formula & space group & system & functional & remark & result \\
\hline
VCoNiS₄ & Imma & - & r²SCAN + SOC & - & Co orbital moment for magnetization along the c axis 0.025 μ_B; V orbital moment for magnetization along the c axis -0.017 μ_B; orbital contribution to the Co magnetic moment with spins oriented along the a axis 0.020 μ_B; orbital contribution to the V magnetic moment with spins oriented along the a axis -0.022 μ_B \\
Th2NAsO & P3m1 & +1.5% biaxial strain in the (0001) plane, other dimensions held & DFT-PBEsol & - & minimum optical phonon frequency ω_min at the Γ point (imaginary modes negative) 88.78 cm^-1 \\
V₂Rh₃O₁₀ & P4₂/mnm & double counting: fixed, bands: r2scan, kelvin: 600 & r²SCAN+DMFT at 600 K with a fixed double counting, paramagnetic & - & paramagnetic DMFT band gap 0.0 eV; DMFT mass enhancement 1/Z 1.30; DMFT Sommerfeld coefficient per mole of formula units 20.7 mJ/(mol K²); DMFT long-time local moment along one axis in the paramagnetic state, maximum over sites 0.30 μ_B; highest DMFT-calculated instantaneous local moment along the quantization axis 1.48 μ_B \\
rhombohedral GaF₃ & - & Mg-on-Ga substitution & r²SCAN with HSE06 band edges & further charges may be stable & number of unpaired spins in charge state 0 1; number of unpaired spins in charge state -1 0.00 \\
BeAl₂O₄(100) with a Ni(111) overlayer & - & - & r²SCAN+rVV10 & this method failed a lab check: a work of adhesion's change between two substrates & interfacial cleavage energy 1.83 J/m²; work of adhesion (lesser of the work of separation and twice the metal surface energy) 1.83 J/m²; contact angle 105 deg \\
HfPdF₆ & R3̄ & (101̄1) face, top layer half a layer of Pd, then F & DFT-r2SCAN & - & surface formation energy 0.49 J/m² \\
AlYSi & P6̄m2 & - & DFT-r2SCAN & - & optical absorption per unit volume of a small spherical particle in water between 400 and 700 nm 15 μm²/μm³; optical absorption per unit volume of a small spherical particle in water between 700 and 1350 nm 4.4 μm²/μm³ \\
HgCd₂S₂Te & Imm2 & - & DFT-PBEsol & - & G_VRH 15.64 GPa; VRH Young's modulus 42.72 GPa; Poisson's ratio (Voigt–Reuss–Hill average) 0.366; longitudinal wave speed c_L in a polycrystal 3.471 km s⁻¹; transverse sound velocity v_t of the polycrystalline aggregate 1.597 km s⁻¹; elastic Debye temperature θ_D 176.7 K \\
Gd₃O(CO₃)₃(OH) & R32 & - & PBEsol ΔSCF, scaled to measurement & in a strongly distorted host & predicted lowest Ce³⁺ 4f → 5d excitation energy 3.50 eV \\
CsCdBr3 & P63/mmc & Cs vacancy, in the growth that favours it most & r²SCAN+rVV10 with HSE06 band edges & further charges may be stable & defect formation enthalpy with the Fermi energy at midgap 0.90 eV \\
La₃NTe₃ & C2/m & - & r²SCAN+rVV10 shifted to the HSE06 gap & - & RI (long-wavelength limit) 2.81; ε_inf 7.92; refractive index n (λ = 589 nm) 3.28; long-wavelength refractive-index anisotropy 0.105; birefringence at 589 nm 0.131; energy at which direct absorption first reaches 1 per micrometre 2.08 eV \\
LaY₃B₄O₁₂ & R32 & - & DFT-HSE06 & - & ε_inf 3.04; refractive index 1.74; birefringence magnitude 0.077; sub-bandgap reflectance 0.074; electronic polarizability α_e 24.5 Å³ per formula unit \\